Computed values

r2SCAN, corrected for spin-orbit coupling predicts that lillianite (Bi2Pb3S6) has a calculated least direct gap of 0.29 eV. HSE gives AmK4F10 (C2/m, no. 12) a calculated band gap of 2.53 eV. PET-OMat-S (machine-learned potential) predicts that ordered Sr0.5Ca0.5O2 (C2, no. 5) (-1.5% biaxial strain in the (001) plane) has a lowest optical phonon at the zone centre (negative if imaginary) of 126.3 cm⁻¹, a mean lattice thermal conductivity at 300 K of 5.200 W/(m K) and a mean lattice thermal conductivity at 300 K with a single isotope of each element of 5.221 W/(m K). r2SCAN+rVV10 gives BiMoO3 (Fd-3m) a largest atomic moment of 1.09 μB, a magnetisation of 0.34 T, a size of the spin polarisation at Fermi level of 91 % and a lead of parallel spins over the best other order of 28 meV per magnetic atom. r2SCAN+U shifted to the HSE06 gap predicts that Ce2TeF4 (R-3m, no. 166) has a refractive index at long wavelengths of 2.12, an electronic permittivity of 4.47, a refractive index at 589 nm of 2.21, a birefringence at long wavelengths of 0.055, a birefringence at 589 nm of 0.052 and a Abbe number of 14. HSE gives RhRb2Te3O12 (R-3m, no. 166) a sizes of the largest moments within atomic spheres (Rh) of 0.57 μB. HSE gives a (001)-oriented film of NbTi2 (about 13 Å thick, with Zr for the outermost Ti) a work function of 3.26 eV. r²SCAN predicts that FeY3 (Pnma, no. 62) (no spin) has a shear modulus of 23.7 GPa and a Young's modulus of 62.4 GPa. r2SCAN + SOC predicts that holes in antifluorite Na2S (Fm-3m) has a Seebeck coefficient at 300 K (doping 1e+18 per cm³) of 784 μV/K, a Seebeck coefficient at 300 K (doping 1e+19 per cm³) of 586 μV/K, a Seebeck coefficient at 300 K (doping 1e+20 per cm³) of 390 μV/K and a Seebeck coefficient at 300 K (doping 1e+21 per cm³) of 205 μV/K. When Sc (P63/mmc) is measured, the shear modulus is 29.1 GPa (α, close-packed hexagonal, 300 K), the Young's modulus is 75.2 GPa (298 K), the Poisson's ratio is 0.279 (polycrystal, 295 K), the C11 is 95 GPa, the C12 is 39.7 GPa (hexagonal, single crystal, 298 K) and the C13 is 29.4 GPa (α, close-packed hexagonal, single crystal, 300 K). HSE06+D3 gives hcp Sc (P6_3/mmc, no. 194) an isotropic shear modulus of 45.7 GPa, an isotropic Young's modulus of 111 GPa, an isotropic Poisson's ratio of 0.213, an elastic constant C11 of 126 GPa, an elastic constant C12 of 49.7 GPa and an elastic constant C13 of 17.8 GPa. r2SCAN+rVV10 gives a sheet of TaMoSe3Te (Cm) (2 layers) a density of states within about 0.2 eV of the Fermi level of 0.230 states/eV per atom. r2SCAN+rVV10 predicts that DyTbNBrCl2 (C2/m, no. 12) has a volume of 22.8 Å³/atom. HSE predicts that C on Ge's site next to interstitial Li in diamond-cubic Ge (Fd-3m) has a binding energy (positive if they attract) (C_Ge(0) + Li_i(+1) → C_Ge–Li_i(+1)) of -0.12 eV. Measurements on Ir3Nb (Pm-3m) find a volume of 14.75 Å³/atom (diffraction). OFR2 gives Cu3Au-type Ir3Nb a volume of 14.7 Å³/atom. HISS predicts that a two-dimensional crystal of HfLi2Cl6 (R-3, no. 148) (2 layers) has a calculated smallest direct gap of 6.449 eV. r2SCAN+U predicts that beta-CrO2H (Pmn2_1, no. 31) (at 300 K) has a lattice thermal conductivity within one 100 nm grain (a) of 32 W/(m K), a lattice thermal conductivity within one 100 nm grain (b) of 20 W/(m K) and a lattice thermal conductivity within one 100 nm grain (c) of 24 W/(m K).